Task: estimate the r2SCAN+rVV10 result for C2H10N2O8P2Zn2 (C2/c).
Answer: bulk modulus 38 GPa

Q: What does vdW-DF-cx give for Hf3PtS8 (P-3m1)?
A: The theoretical band gap E_g is 0.84 eV.

Q: What does r2SCAN+D4 give for the As_{Te} defect (site 5 of 5) in Cd4Hg2SeTe5 (P3m1) (1 out of 15)?
A: The ΔE_sub is 1.10 eV.

Q: What does HSE06 give for Na3In3SeS5 (P31m) (under 2 GPa pressure)?
A: The wavenumber of the lowest-lying optical phonon at the Brillouin zone centre (negative if imaginary) is 84.88 cm-1.

Task: estimate the LDA result for MoCu2Ag (P4/mmm) (constrained to the MoPt2Ag lattice).
Answer: N(E) within ~0.2 eV of E_F 0.640 states/eV per atom and ⟨v_F⟩ 4.217 10⁵ m/s

Q: What does r2SCAN+U give for Cu4Co3AlO8 (P2/m)?
A: The heat of formation is -1.39 eV per atom.

Task: estimate the r2SCAN result for RhHf2N2 (I4/mmm).
Answer: ħω_ph at 50% of cumulative ρ(77 K) 14 meV

Q: What does r2SCAN give for RbAuO2 (Cmcm)?
A: The shortest Au–O distance is 2.01 Å and the shortest Rb–O distance is 2.82 Å.

Q: What does r2SCAN+rVV10 give for the (01-11) face of AgTe2 (P-3m1)?
A: The vacuum work function is 4.57 eV.

Task: estimate the r2SCAN result for LaYZn2In2 (P-3m1) (remark: metallic, and in good metals electrons carry most of the heat).
Answer: bulk/shear modulus ratio 1.42, longitudinal wave speed c_L 4.33 km s⁻¹, sound velocity v_T (shear mode) 2.61 km s⁻¹, v_m 2.89 km s⁻¹, θ_D 297 K and theoretical minimum κ_L 0.63 W/mK

Task: estimate the r2SCAN result for Sc2MgZn8 (Immm).
Answer: unscreened intraband plasma energy 4.13 eV, lowest bare plasma energy over all polarisations 3.31 eV, lowest plasmon energy 13.12 eV, plasmonic FOM (−Re ε/Im ε) at 633 nm 0.44, solar absorptance α_s (opaque) 34 % and luminous transmittance of a 10 nm thick film 20 %

Q: What does r2SCAN give for YCoRh2C (P4/mmm)?
A: The heat of formation is -0.34 eV per atom.

Task: estimate the r2SCAN+rVV10 result for Ta2WSe2S4 (P3m1).
Answer: N_5d(E_F) of Ta in states/(eV·Ta atom) 1.23, N_5d(E_F) of W in states/(eV·W atom) 0.35, N_4p(E_F) of Se in states/(eV·Se atom) 0.056 and N_3p(E_F) of S in states/(eV·S atom) 0.17

Q: What does PBEsol give for CaAg2GeS4 (I222)?
A: The mean atomic volume is 21.0 A^3/atom.

Task: estimate the r2SCAN result for La2Pd3Al2 (Cmcm).
Answer: shortest Pd–Al distance 2.60 Å and shortest La–Pd distance 2.97 Å

Task: estimate the HSE06 result for the (100) surface of AgCu2PSe4 (I-42m) (11.4 Å film).
Answer: E_vac − E_CBM 4.10 eV

Q: What does r2SCAN give for La4Sn2N (I4/mmm)?
A: The small-sphere absorption in water over the 400–700 nm range is 17 μm²/μm³ and the small-sphere absorption in water over the 700–1350 nm range is 7.4 μm²/μm³.

Q: What does r2SCAN give for Mg3In2Ga2 (P-1)?
A: The number of 5s electrons per indium atom in filled states is 1.4, the occupied In 5s band centre relative to E_F is -5.38 eV, the number of 5p electrons per indium atom in filled states is 2.5, the occupied In 5p band centre relative to E_F is -3.11 eV, the number of 4s electrons per gallium atom in filled states is 1.4 and the occupied Ga 4s band centre relative to E_F is -5.83 eV.

Task: estimate the r2SCAN+rVV10 result for ordered CdIn2SnAs0.25P3.75 (Cm).
Answer: bulk modulus 68 GPa

Q: What does r2SCAN give for Hf4CoGa3 (Pmm2)?
A: The number of 5d electrons per hafnium atom in filled states is 3.0, the occupied Hf 5d band centre relative to E_F is -1.91 eV, the number of 3d electrons per cobalt atom in filled states is 7.8, the occupied Co 3d band centre relative to E_F is -2.25 eV, the number of 4s electrons per gallium atom in filled states is 1.0 and the occupied Ga 4s band centre relative to E_F is -6.98 eV.

Q: What does r2SCAN give for NaSrRhH6 (F-43m)?
A: The one-dimensional rms displacement of Na atoms at 298 K is 0.141 Å, the one-dimensional rms displacement of Sr atoms at 298 K is 0.097 Å, the one-dimensional rms displacement of Rh atoms at 298 K is 0.089 Å and the one-dimensional rms displacement of H atoms at 298 K is 0.169 Å.

Q: What does r2SCAN give for K2EuSi4O10 (P-1)?
A: The mean atomic volume is 15.7 A^3/atom.

Task: estimate the r2SCAN, for the best-conducting or the mean polarisation result for Sc3Mg4Al (Immm) (remark: above a zero of ε1 at 0.88 eV that is too damped to count).
Answer: E_pl of the lowest plasmon mode (best-conducting or average polarization) 12.45 eV

Task: estimate the r2SCAN result for Na8Al6Si6O25 (R3).
Answer: heat of formation -2.85 eV per atom

Q: What does HSE06 give for AgInO(SeO4) (C2/c)?
A: The ε_∞ is 3.44, the optical refractive index is 1.85, the Δn is 0.074, the normal-incidence reflectance below the band gap is 0.090 and the electronic polarisability is 12.1 Å³ per formula unit.

Q: What does r2SCAN give for ordered LaCu2Sn1.5Ge0.5 (P-4m2)?
A: The free-carrier plasma frequency is 4.16 eV, the root-mean-square Fermi velocity is 6.23 ×10⁵ m/s, the product of resistivity and mean free path is 18.9 ×10⁻¹⁶ Ω m², the smallest intraband plasma frequency is 3.58 eV, the plasma frequency along the direction where it is highest is 4.42 eV and the resistivity × MFP along the best axis is 16.7 ×10⁻¹⁶ Ω m².

Q: What does r2SCAN give for a (110) film of LuCd (about 13 Å thick, with Pd for the outermost Cd)?
A: The N(E) within ~0.2 eV of E_F is 0.635 states/eV per atom.

Task: estimate the r2SCAN result for BaVS3 (Cc).
Answer: mean atomic volume 23.7 A^3/atom
When BaVS3 (P63/mmc) is measured, the volume is 21.97 Å³/atom (diffraction).

Task: estimate the HSE06 result for Cu2BeSnSe4 (I-4).
Answer: theoretical min. direct gap 1.30 eV, bandgap calculated with spin–orbit coupling (SOC) 1.23 eV, mass density 5.45 g/cm³ and E_hull (compound itself excluded from the hull) -3 meV/atom

Task: estimate the r2SCAN result for HfGe3O8 (P-1) (P-1 ordering, 41% unlike pairs).
Answer: total-energy difference E − E(ordered P2) -0.652 meV/atom

Q: What does r2SCAN give for the (001) surface of PrY3S6 (P21/m) (ending in S over YS) (remark: 4f levels left out)?
A: The mean in-plane tensile surface stress is 0.7 N/m.

Q: What does r2SCAN give for ZnSb2O6 (C2/m) (on the lattice of ZnV2O6) (remark: doubtful)?
A: The hole effective mass m_h* harmonically averaged over directions is 1.325 m₀.